Computed values

r²SCAN predicts that Be<sub>2</sub>Co<sub>4</sub>NbSi<sub>2</sub> (No. 123) has a density ρ of 6.90 g/cm3, a ΔE vs. competing phases of 189 meV per atom, an atomization energy per atom of 5.02 eV per atom and an electronic DOS g(E<sub>F</sub>) of 0.47 per eV per atom.
GGA-PBEsol gives SiVW (No. 216) an elastic constant C<sub>12</sub> of 162.6 GPa, an elastic constant C<sub>44</sub> of 17.78 GPa, a maximum atom-resolved spin moment of 0.953 μB and a polycrystalline Poisson's ratio ν (Hill average) of 0.475.
GGA-PBE predicts that Cd<sub>3</sub>Pd<sub>2</sub>Y (No. 191) has a formation energy from the elements of -0.4 eV per atom.
HSE gives AsCsHfMnS<sub>2</sub> (No. 63) a maximum local magnetic moment of 4.01 μB and a saturation magnetization of 0.00 T.
GGA-PBEsol predicts that GaN<sub>3</sub>ScY (No. 156) has a lowest zone-center optical phonon frequency (negative if imaginary) of 94.24 1/cm, a ⟨ε<sub>∞</sub>⟩ of 9.759 and a mean long-wavelength refractive index of 3.124.
r²SCAN+rVV10 gives La<sub>3</sub>LuSe<sub>6</sub> (No. 58) a density ρ of 6.55 g/cm3, a ΔE vs. competing phases of -8 meV per atom and an atomization energy per atom of 5.66 eV per atom.
the Bethe-Salpeter equation (on r²SCAN's bands) predicts that Cl<sub>4</sub>KTl (No. 88) has a BSE binding energy of the lowest singlet exciton of 1.300 eV, a total oscillator strength of the first bright excitonic transition of 0.29 per nm³, a lowest bright exciton oscillator strength for optimally polarised light of 0.4 per nm³ and an energy of the lowest singlet exciton relative to the lowest triplet of 376.0 meV.
r²SCAN gives AuBa (No. 63) a magnetization M of 0.0 Bohr magnetons per atom.
r²SCAN+D3(BJ) gives a freestanding sheet of Se<sub>3</sub>TeTiZr (No. 6) (5L) an energy of cleavage of 0.4 J/m^2.
r²SCAN predicts that Co<sub>2</sub>GeZr (No. 194) has a density ρ of 8.07 g/cm3, a ΔE vs. competing phases of 132 meV per atom, an atomization energy per atom of 5.14 eV per atom and an electronic DOS g(E<sub>F</sub>) of 0.64 per eV per atom.
r²SCAN+rVV10 gives BrCLu (No. 12) a volume per atom of 20 Å³/atom.
r²SCAN+rVV10 gives Ba2SrO3 (I4/mmm) a formation energy from the elements of -2.9 eV per atom.
r²SCAN gives 6H-perovskite Ba<sub>3</sub>O<sub>9</sub>Ru<sub>2</sub>Y a maximum local magnetic moment of 1.36 μB, a saturation magnetization of 0.00 T and a ferromagnetic stabilization energy relative to the lowest competing magnetic order of -18 meV per magnetic atom.
r²SCAN gives AlB2-type B<sub>2</sub>V (No. 191) (uniaxial [11-20] strain of +1.5%, laterally clamped) a lowest zone-center optical phonon frequency (negative if imaginary) of 457.8 1/cm, an e-ph coupling constant of 0.331 and an electron MFP at 300 K of 8.955 nm.
r²SCAN predicts that KMgO<sub>4</sub>V (No. 63) has a density ρ of 3.18 g/cm3 and an atomization energy per atom of 5.26 eV per atom.
r²SCAN gives InMgN<sub>3</sub>Zr<sub>4</sub> (No. 156) a maximum local magnetic moment of 0.05 μB, a saturation magnetization of 0.03 T and a magnitude of the spin polarisation P at the Fermi energy of 35 %.
HSE06 with charged-cell correction predicts that MoS2, doped with 10^19 cm⁻³ Nb, grown at 475 °C with anion share 0.1 has an acceptor transition level relative to the VBM of 0.167 eV.
r²SCAN+rVV10 predicts that KLi<sub>2</sub>PS<sub>4</sub> (No. 121) has a volume per atom of 21 Å³/atom.
LDA gives L12 GeNi<sub>3</sub> (+1.6% [111] uniaxial strain) (remark: doubtful) a density of states N(E) averaged over approximately E<sub>F</sub> ± 0.2 eV of 0.469 states/eV per atom.
GGA-PBE predicts that VZn<sub>2</sub> (No. 227) has a volume per atom of 14 Å³/atom.
r²SCAN+rVV10 gives alpha-P<sub>4</sub>S<sub>4</sub> (No. 15) a volume per atom of 23 Å³/atom. Experiment gives it a volume of 23.57 Å³/atom (diffraction).
r²SCAN+rVV10 predicts that BaBiCa (No. 139) has a formation energy from the elements of -1.0 eV per atom.
PBEsol on HSE06 bands + SOC predicts that AlAs (-0.5% [001] uniaxial strain) has an orientation-averaged electron mobility at 300 K of 462.8 cm²/Vs, an electron mobility μ<sub>e</sub> in the loading direction at T = 300 K of 318.1 cm²/Vs, a mean transverse electron mobility (⊥ to the loading axis, 300 K) of 535.2 cm²/Vs, a directionally averaged hole mobility at 300 K of 191.7 cm²/Vs, a hole mobility along the stress direction at 300 K of 199.2 cm²/Vs and an average hole mobility perpendicular to the stress at 300 K of 188.0 cm²/Vs. In experiments on unstrained AlAs (zincblende, F-43m), the electron mobility is 294 cm²/(V s) (300 K, drift mobility) and the hole mobility is 105 cm²/(V s).
GGA-PBEsol gives As<sub>2</sub>CaO<sub>6</sub> (No. 162) a magnetization M of 0.0 Bohr magnetons per atom.